Simulation summary

| Compound | Symmetry | System | Method | Remark | Result | lab value |
|---|---|---|---|---|---|---|
| Sc5S6 | C2/m | - | r²SCAN with the coupling to phonons | - | linear specific heat coefficient γel (r2SCAN, incl. any SOC correction) 15.04 mJ/(mol K²) | - |
| Rb₆H₂I₃Br | C2/m | - | r²SCAN+rVV10 | - | formation energy relative to the convex hull 38 meV per atom; cohesion energy 2.53 eV atom⁻¹; calculated density 3.38 g/cc; energy of formation including the spin-orbit interaction -1.233 eV atom⁻¹ | - |
| AgNpBr₆ | C2/m | - | r²SCAN+rVV10 shifted to the HSE06 gap | - | static refractive index n(0) 2.46; clamped-ion dielectric permittivity ε(∞) 6.07; 589 nm refractive index 2.03; birefringence Δn at long wavelengths 0.585; optical birefringence at 589 nm 0.548; absorption threshold for vertical transitions at α = 1 μm⁻¹ 1.21 eV | - |
| ScNiC₂ | P4/nmm | - | r2SCAN | - | N_3d(EF) of Sc in states/(eV·Sc atom) 0.42; N_3d(EF) of Ni in states/(eV·Ni atom) 0.81; N_2p(EF) of C in states/(eV·C atom) 0.17 | - |
| Tb₃SbO₇ | Cmcm | - | r²SCAN shifted to the HSE06 gap | - | static refractive index n(0) 1.93; clamped-ion dielectric permittivity ε(∞) 3.74; 589 nm refractive index 1.96; birefringence Δn at long wavelengths 0.010; optical birefringence at 589 nm 0.010; Abbe coefficient 45 | - |
| Si–BeTiO₃ interface | - | - | r2SCAN | a learned potential made the glass; this method failed its lab check | dielectric film density 3.005 g/cc; electronic contribution to the insulator's dielectric constant 3.863 | - |
| LiCuO | I4/mmm | copper self-interstitial | HSE06 | - | (+/0) donor level above the valence band 1.10 eV; (+/0) donor level below the conduction band 1.20 eV; (0/-) acceptor level above the valence band 1.83 eV; (0/-) acceptor level below the conduction band 0.46 eV | - |
| ordered Mg₀.₅Cd₀.₂₅Zn₀.₂₅O | P4̄m2 | - | rMS-RPBEl | - | direction-averaged hole mass mh (harmonic mean) 0.779 m_e | - |
| Rb2SnO3 | Cmcm | (311) surface | r2SCAN | - | specific surface energy 0.49 J/m2 | - |
| BaSbAsO₆ | P312 | - | PBEsol | - | computed energy band gap 3.11 eV | - |
| CaMgSe2 | R-3m | - | r2SCAN | - | electric field gradient Vzz at Ca -0.28 ×10²¹ V/m²; asymmetry parameter of the electric field gradient at Ca 0.00; unsigned quadrupole coupling constant (QCC) of Ca 0.274 MHz; maximum calcium nuclear quadrupole resonance (NQR) frequency 0.059 MHz; electric field gradient Vzz at Mg 0.143 ×10²¹ V/m²; asymmetry parameter of the electric field gradient at Mg 0.00 | - |
| CuMg₃O₄ | Cmmm | - | r2SCAN | - | E_f -2.36 eV atom⁻¹ | - |
| AgGa2Al9 | P4/mmm | - | r2SCAN | - | plasma frequency 9.34 eV; root-mean-square Fermi velocity 11.9 ×10⁵ m/s; ρ0λ product 7.16 ×10⁻¹⁶ Ω m²; plasma frequency along the direction where it is lowest 8.37 eV; maximum plasma frequency 9.79 eV; product of bulk resistivity and mean free path (ρ0λ) along the optimal axis 6.53 ×10⁻¹⁶ Ω m² | - |
| CdSn₄Te₅ | I4 | - | SevenNet-l3i5 (machine-learned potential) | - | minimum optical phonon frequency ω_min at the Γ point (imaginary modes negative) 20.06 cm⁻¹ | - |
| Ni₆GaAl₅ | Cmmm | - | r2SCAN | metallic, and in good metals electrons carry most of the heat | B/G 2.25; P-wave velocity VP 6.56 km s⁻¹; transverse acoustic velocity 3.46 km s⁻¹; average elastic wave velocity vm 3.87 km s⁻¹; ΘD 507 K; minimum lattice thermal conductivity κ_min 1.5 W/mK | - |
| cubic yttrium(III) oxide | Ia3̄ | oxygen self-interstitial adjacent to silicon replacing yttrium | r2SCAN | - | binding energy Eb (Si_Y⁺ + Oᵢ⁰ → (Si_Y–Oᵢ)⁺, positive if bound) 0.47 eV; binding energy Eb (Si_Y⁺ + Oᵢ²⁻ → (Si_Y–Oᵢ)⁻, positive if bound) 0.93 eV; binding energy Eb (Si_Y⁻ + Oᵢ²⁻ → (Si_Y–Oᵢ)³⁻, positive if bound) -0.17 eV | - |
| AgZn₂I₅ | P1 | - | r2SCAN | - | volume per atom 38.4 Å³ per atom | - |
| CaMgSn | Pnma | valence-band holes | HSE06+SOC | - | Seebeck coefficient S at T = 600 K and doping concentration 1e+18 cm⁻³ -41 μV K⁻¹; Seebeck coefficient S at T = 600 K and doping concentration 1e+19 cm⁻³ -34 μV K⁻¹; Seebeck coefficient S at T = 600 K and doping concentration 1e+20 cm⁻³ 39 μV K⁻¹; Seebeck coefficient S at T = 600 K and doping concentration 1e+21 cm⁻³ 45 μV K⁻¹ | - |
| melt-quenched amorphous 75.8SiO₂·20.5Al₂O₃·3.7B₂O₃ | - | - | r²SCAN+rVV10 | a learned potential made the glass | mass density (ρ) 2.368 g/cc; modulus of elasticity 71.502 GPa; average number of nearest neighbors per cation 3.977; mean bond distance 1.657 Å; formation energy per atom (E_form) -2.972 eV atom⁻¹ | - |
| Mg₅In₄ | P6₃/mcm | - | r2SCAN | - | width of the energy range where the principal components of Re ε differ in sign 0.00 eV; mean interband ε″ (800–2500 nm) 73 | - |
| Sr2AcPaSb4 | P2/m | - | r²SCAN shifted to the HSE06 gap+SOC | - | computed onset energy in excess of the band gap Eg 0.18 eV; absorption threshold for vertical transitions at α = 10 μm⁻¹ 1.07 eV; direct optical absorption coefficient α at λ = 589 nm 35 per μm; ideal solar cell efficiency for a 0.5 μm thick absorber with direct absorption only 6.1 % | - |
| C11H7Cl3N2O | P-1 | - | HSE06 | - | computed minimum direct band gap 4.47 eV; computed Eg (with SOC) 4.31 eV | - |
| Cd₂ZnC₁₀N₄O₈H₁₄Cl₄ | P1̄ | - | r2SCAN | doubtful | average electron effective mass 6.54 m_e | - |
| Y3RuO6 | R-3 | - | r2SCAN | - | B/G 2.11; P-wave velocity VP 6.88 km s⁻¹; transverse acoustic velocity 3.71 km s⁻¹; average elastic wave velocity vm 4.14 km s⁻¹; ΘD 524 K; minimum lattice thermal conductivity κ_min 1.4 W/mK | - |
| ordered Cs₀.₅K₀.₅EuSb | P4mm | 151Eu Mössbauer spectrum | r²SCAN+rVV10 | - | Eu Mössbauer shift δ (w.r.t. EuF₃) -9.4 mm/s; e²qQ for Eu 6.34 mm/s; electric field gradient Vzz at Eu 5.05 ×10²¹ V/m²; asymmetry parameter of the electric field gradient at Eu 0.07 | - |
| θ-TaN | P-6m2 | dilute Zn solute | r2SCAN | it replaces Ta; with a chemical potential of -1.59 eV for the replaced atom | enthalpy of dissolution of the solute from its elemental form 2.74 eV | - |
| BaCuGe₂ | R3̄m | - | r2SCAN | - | closest Cu–Ge contact distance 2.52 Å; closest Ba–Ge contact distance 3.31 Å | - |
| AuTlI₄ | C2/m | at 0.5 GPa | r2SCAN | - | distance from I to its farthest first-shell neighbor 2.654 Å; relative change in volume ΔV/V0 -4.327 % | - |
| Al₆C₃N₂ | R3̄m | at 6 GPa | r2SCAN | - | unit-cell edge length a 3.219 Å; c lattice constant 39.80 Å; calculated density 3.151 g/cc; mean NN distance 1.881 Å; shortest Al–X distance (X in the first shell) 1.802 Å; distance from Al to its farthest first-shell neighbor 1.983 Å | Al6C3N2 (R-3m) at ambient pressure: a = 3.248, c = 40.03 Å (diffraction), density = 3.076 g/cm³ (X-ray density, X-ray diffraction) |
| BaRhH₃ | C222₁ | - | r²SCAN+SOC | - | valence-band spin splitting 4 meV; spin-splitting energy ΔE (CB) 0.00 meV | - |
| PbPtF₆ | R3̄m | - | r²SCAN shifted to the HSE06 gap+SOC | - | absorption threshold for vertical transitions at α = 1 μm⁻¹ 4.31 eV; computed onset energy in excess of the band gap Eg 0.76 eV; absorption threshold for vertical transitions at α = 10 μm⁻¹ 6.11 eV; direct optical absorption coefficient α at λ = 589 nm 0.00 per μm; ideal solar cell efficiency for a 0.5 μm thick absorber with direct absorption only 0.0 % | - |
| C15 ZrFe₂ | - | - | r2SCAN | - | bulk elastic modulus 133 GPa | bulk modulus = 148.2 GPa (C15 Laves, polycrystal, corrected for porosity, ultrasonic pulse-echo) |